Calculated properties

compound & space group & case & method & remark & result & experimental value \\
\hline
clausthalite (lead selenide) & - & - & r²SCAN & - & high-frequency dielectric constant ε$_∞$ (r2SCAN) 17.08 & electronic permittivity = 24 (cubic) \\
monoclinic CaYAgSe$_3$ & #12 & - & r2SCAN shifted to the HSE06 gap & - & long-wavelength refractive index 2.62; ε$_{inf}$ 6.84; RI at 589 nm 2.90; zero-frequency electronic birefringence Δn(0) 0.060; double refraction for 589 nm light 0.081; direct-transition absorption onset at α = 1 × 10⁴ cm⁻¹ 2.14 eV & - \\
cubic Sr$_2$Ca$_6$Ru & #225 & - & r²SCAN & - & wavelength at the reflectance minimum 480 nm; reflectivity at the dip wavelength 56 % & - \\
Ba4Mg3Zn & P4/mmm & - & r²SCAN & - & mean atomic volume 39.8 Å³ per atom & - \\
tetragonal Ti$_2$Co$_2$In & #127 & - & r²SCAN & - & maximum local magnetic moment 1.04 Bohr magnetons; magnetic polarization J 0.00 T; spin polarization ratio at the Fermi energy (absolute value) 0.00 %; energetic preference for ferromagnetism over the lowest-lying alternative ordering -26 meV per magnetic atom & - \\
Au(BF4)F & P4/n & - & r2SCAN shifted to the HSE06 gap & - & calculated excess of the optical onset over the energy gap 0.08 eV; direct-transition absorption onset at α = 10 × 10⁴ cm⁻¹ 2.66 eV; absorption coefficient at 589 nm from direct transitions 0.00 per μm; limiting efficiency of a 0.5-micrometre-thick solar cell based on the direct absorption spectrum 9.1 % & - \\
FeRu5Sn6 & C2/m & - & BEEF-vdW & - & mean atomic volume 20.1 Å³ per atom & - \\
orthorhombic potassium triniobate & #63 & - & BLYP & without LO-TO splitting & ω$_{max}$(Γ) 942 1/cm & - \\
rhombohedral Ag$_2$TeBr$_6$ & #148 & R3 order with 33% unlike pairs & LDA & doubtful: it includes the strain energy of another functional's geometry & E − E(R$\bar{3}$ order, 67% unlike pairs) 108.6 meV atom⁻¹ & - \\
hexagonal InTa$_3$Se$_6$ & #193 & - & r2SCAN+rVV10 & - & mean Bader charge on indium atoms 0.75 e; mean Bader charge on tantalum atoms 1.57 e; mean Bader charge on selenium atoms -0.91 e & - \\
rhombohedral Ca$_3$Ag$_2$Al$_7$ & #166 & neutral V$_\text{Ca}$ (20-fold site), 48-atom cell, from the pure elements & r2SCAN+D3(BJ)-ATM+SOC & - & E$_{form}$ 3.16 eV & - \\
trigonal KLiPuCl$_6$ & #163 & - & r2SCAN+rVV10 & - & electron DOS mass m$_{de}$ 22 mₑ; effective density of states in the conduction band at 300 K 2.6e+21 cm^-3; energy separation to the next conduction band of the same spin 0.00 eV; hole effective mass m$_p$* 20 mₑ; m*$_{DOS}$,h 9.7 mₑ; VB effective density of states at 300 K 7.6e+20 cm^-3 & - \\
SrYIn & I4/mmm & - & r²SCAN & - & highest nuclear quadrupole resonance frequency of indium 52.0 MHz & - \\
monoclinic Sn(NH$_2$)$_2$F$_2$ & #12 & p-type transport & r2SCAN+SOC & - & 300 K Seebeck coefficient when doped to 1e+18 carriers per cubic centimeter 696 μV/K; 300 K Seebeck coefficient when doped to 1e+19 carriers per cubic centimeter 497 μV/K; 300 K Seebeck coefficient when doped to 1e+20 carriers per cubic centimeter 301 μV/K; 300 K Seebeck coefficient when doped to 1e+21 carriers per cubic centimeter 114 μV/K & - \\
inverse spinel magnesium orthostannate & #74 & Al$_\text{Sn}$, in the growth that favours it most & r2SCAN with HSE06 band edges & further charges may be stable & formation energy (E$_F$ = E$_g$/2) 1.27 eV & - \\
hexagonal AgCoO$_2$(0001)/orthorhombic TlF$_3$(010) & - & - & r2SCAN+rVV10 & - & interface separation energy 1.52 J m⁻²; minimum interfacial distance 2.30 angstrom; interface dipole -3.21 eV & - \\
monoclinic CrRh$_2$Pt$_8$ & #12 & - & r²SCAN & - & unsigned on-site spin magnetic moment (Cr, w/ SOC) 3.00 Bohr magnetons; unsigned on-site spin magnetic moment (Rh, w/ SOC) 0.77 Bohr magnetons; unsigned on-site spin magnetic moment (Pt, w/ SOC) 0.21 Bohr magnetons; total spin magnetic moment with spin-orbit coupling 0.02 μB per formula unit & - \\
monoclinic Sr$_6$Co$_2$RuO$_{12}$ & #12 & - & r2SCAN+U & metallic, and in good metals electrons carry most of the heat & Debye temperature 469 K; minimum lattice thermal conductivity κ$_{min}$ 1.3 W/m·K & - \\
cubic Cs$_2$AgScF$_6$ & #225 & - & r²SCAN & - & ΔE$_{hull}$ 0.0 meV atom⁻¹; cohesive energy 4.57 eV/atom; density ρ 4.90 g cm⁻³ & - \\
ScMgTiB6 & P6/mmm & - & r²SCAN & - & logarithmic average phonon frequency ω$_{log}$ 56.3 meV; intrinsic London penetration depth calculated with r²SCAN 56 nm; ξ$_{clean}$ (r²SCAN) 1355 nm; Fermi-surface variation of the superconducting energy gap Δ calculated with r2SCAN 727 %; r2SCAN product λ⟨ω²⟩ of EPC constant and mean square phonon frequency 1482 meV² & - \\
orthorhombic Y$_4$MgAg$_3$ & #47 & - & r²SCAN & metallic, and in good metals electrons carry most of the heat & B/G 2.24; v$_l$ 4.11 km/s; sound velocity v$_T$ (shear mode) 2.17 km/s; Debye velocity 2.43 km/s; Debye temperature 248 K; minimum lattice thermal conductivity κ$_{min}$ 0.56 W/m·K & - \\
rhombohedral ordered Hg$_{0.5}$Zn$_{0.5}$S & #160 & - & r²SCAN & - & BTE-calculated LTC along the a axis at 300 K using r2SCAN 1.96 W/m·K; r2SCAN lattice thermal conductivity κ$_L$ in the b direction at 300 K from the phonon Boltzmann equation 1.96 W/m·K; c-axis lattice thermal conductivity at 300 K from the Boltzmann transport equation with r2SCAN 1.15 W/m·K; mean free path above which phonons carry half of the heat at 300 K (Boltzmann transport, r²SCAN) 9.2 nm; r2SCAN-BTE orientationally averaged lattice thermal conductivity at 300 K in the isotopically pure limit 1.72 W/m·K; four-phonon contribution to the total scattering rate of heat-carrying phonons at 300 K (BTE, r2SCAN) 31.1 % & - \\
MgCu2SiTe4 & I-42m & - & optB88-vdW & - & bulk modulus K 52 GPa & - \\
monoclinic Cr(BF$_4$)$_2$ & #15 & at 300 K & r2SCAN+U & - & phonon thermal conductivity in the a direction inside one 100 nm grain 0.89 W/m·K; lattice thermal conductivity along the b axis within a single 100 nm grain 0.56 W/m·K; lattice contribution to the thermal conductivity along c within one grain of size 100 nm 0.93 W/m·K & - \\
inverse spinel nickel aluminate & #91 & - & r2SCAN+U & - & B/G 1.89; v$_l$ 9.27 km/s; sound velocity v$_T$ (shear mode) 5.17 km/s; Debye velocity 5.75 km/s; Debye temperature 815 K; minimum lattice thermal conductivity κ$_{min}$ 2.5 W/m·K & - \\
rhombohedral lanthanum oxide & #148 & - & GGA-PBEsol & - & wavenumber of the lowest-lying optical phonon at the Brillouin zone centre (negative if imaginary) 97.27 1/cm; isotropic average of the lattice thermal conductivity tensor at 300 K 5.210 W/m·K; κ$_{ph}$(300 K) perpendicular to the c axis 5.988 W/m·K; lattice thermal conductivity κ$_L$ along c at 300 K 3.654 W/m·K; Tr(κ$_L$)/3 at 300 K with zero isotopic mass variance 5.210 W/m·K & - \\
hexagonal Zr$_4$InB$_2$Se & #187 & on the lattice of Zr4InC2Se & HSE & - & calculated band gap E$_g$ 0.00 eV & - \\
monoclinic tantalum dioxide & #14 & - & SevenNet-l3i5 (machine-learned potential) & - & mean atomic volume 11.9 Å³ per atom & TaO2 (I41/a): volume = 11.31 Å³/atom (diffraction) \\
zinc-blende ZnTe & - & O hopping between interstitial positions, charge state -2 & r²SCAN & - & energy barrier for three-dimensional migration 1.91 eV & - \\
Rh6In3Sn2B2 & P-62m & - & r²SCAN & - & optical dielectric constant (real part, 633 nm) -1.1; imaginary part of the dielectric function at 633 nm 16 & - \\
orthorhombic ordered Ga$_{0.5}$Al$_{0.5}$N & #26 & C$_\text{N}$, site 2a at 0 0.17 0.39, in the growth that favours it most & r2SCAN with HSE06 band edges & - & formation energy (E$_F$ = E$_g$/2) 2.47 eV & - \\
Sr6PbO8 & Fm-3m & - & HSE & - & calculated band gap E$_g$ 3.02 eV & - \\